Simulation summary

When CdHfN2 (R-3m) is calculated with SCAN+rVV10, the volume per atom is 12.5 Å³/atom. Measurements on Sb4Te3 (R-3m) find a volume of 31.50 Å³/atom (293 K, diffraction). When Sb4Te3 (#166) is calculated with r2SCAN+D4, the volume per atom is 32.4 Å³/atom. When rubidium dibromoiodate (#166) (+1.2% uniaxial deformation along [0001]) is calculated with DFT-LDA, the volume per atom is 48.8 Å³/atom. When MnZrHfSi2 (#12) is calculated with DFT (r2SCAN), the volume per atom is 16.5 Å³/atom.